First-principles data

We ran DFT-LDA on IrCu2Ga (P4/mmm) (remark: doubtful: differences from other cells or methods may come from unequal k-meshes, smearings or other settings) and found that its lowest zone-center optical phonon frequency (negative if imaginary) is 131.2 cm-1.
When Zr3Nb (Cmcm, orthorhombic) is calculated with r²SCAN, the zirconium 4d occupation number per atom is 3.0, the DOS-weighted average of E − EF over occupied Zr 4d states is -1.55 eV, the niobium 4d occupation number per atom is 4.4 and the DOS-weighted average of E − EF over occupied Nb 4d states is -1.44 eV.
We ran r2SCAN shifted to the HSE06 gap on perovskite GdGaO3 and found that its long-wavelength index of refraction is 2.03, its ion-clamped dielectric constant is 4.13, its n at 589 nm is 2.06, its zero-frequency electronic birefringence Δn(0) is 0.027, its optical anisotropy Δn (589 nm) is 0.029 and its Abbe number is 46.
We ran r²SCAN on BaSr12Ag6 (Im-3, cubic) and found that its K0 is 16 GPa.
When MoOsZn4 (F-43m, cubic) is calculated with r²SCAN, the G is 86 GPa and the Young's modulus of elasticity is 223 GPa.
We ran r²SCAN on Ca2Co12P7 (P-6, hexagonal) and found that its mean atomic volume is 11.8 Å³ per atom. In experiments on it, the volume is 12.17 Å³/atom (diffraction).
When Pd (Fm-3m) (+1.6% biaxial strain in the (110) plane, other dimensions held) is calculated with HSE, the calculated Eg is 0.00 eV. Measurements on unstrained Pd (Fm-3m) find a band gap of 0 eV (a metal, no gap).
We ran r²SCAN on SrPdPtIn (R3m) and found that its interband ε2 at 0.5 eV is 71, its interband ε2 at 0.75 eV is 39, its interband ε2 at 1 eV is 16, its interband ε2 at 1.25 eV is 8.7, its interband ε2 at 1.5 eV is 6.2 and its interband ε2 at 2 eV is 7.3.